Pt4NiGa [Cmmm], spins alternating (001) planes
functional: DFT (r2SCAN)
calculated bandgap: 0.00 eV

Ru₂Si [No. 225]
functional: r²SCAN+rVV10
calculated bandgap: 0.00 eV

FeNi₇Rh₂ [No. 2]
functional: hybrid DFT (HSE06)
calculated bandgap: 0.00 eV

ZrCu4Ge2 [P42/mnm]
functional: DFT (r2SCAN)
calculated bandgap: 0.00 eV

Pr₂Ta₃O₈Se₂ [No. 58]
functional: hybrid DFT (HSE06)
remark: 4f levels left out
calculated bandgap: 2.00 eV

La₂Zr₂O₇ [No. 227]
functional: r²SCANh
calculated bandgap: 5.45 eV

CuTaO3 [C2/m]
functional: an optimally tuned hybrid with spin-orbit coupling
calculated bandgap: 3.84 eV
experimental value: CuTaO3 (R-3c): band gap = 2.23 eV (powder, diffuse reflectance)

YLiSTe [R-3m]
functional: hybrid DFT (HSE06)
calculated bandgap: 2.83 eV

LaIr₂GeAs [No. 129]
functional: hybrid DFT (HSE06)
calculated bandgap: 0.00 eV

Cs₃ReF₈ [No. 186]
functional: hybrid DFT (HSE06)
calculated bandgap: 3.69 eV

NiPt₈Ga₂ [No. 12]
functional: DFT (r2SCAN)
calculated bandgap: 0.00 eV

Li₄Ag₃ [No. 139], at the lattice parameters of Mg₄Ag₃
functional: DFT (r2SCAN)
calculated bandgap: 0.00 eV

CuSc4N3 [P63/mmc]
functional: hybrid DFT (HSE06)
calculated bandgap: 0.00 eV

Ba₆Al₄(B₆O₁₃)(B₆O₁₄)(BO₃)₂ [No. 2], geometry: r2SCAN
functional: B3LYP
calculated bandgap: 6.61 eV

CsSr₂BiO₅ [No. 71]
functional: hybrid DFT (HSE06)
calculated bandgap: 2.77 eV

InP (110) surface, film 6.2 angstroms in thickness
functional: GW (G₀W₀@PBEsol)
calculated bandgap: 1.55 eV
experimental value: bulk InP (F-43m): band gap = 1.42 eV (Varshni fit to 0 K)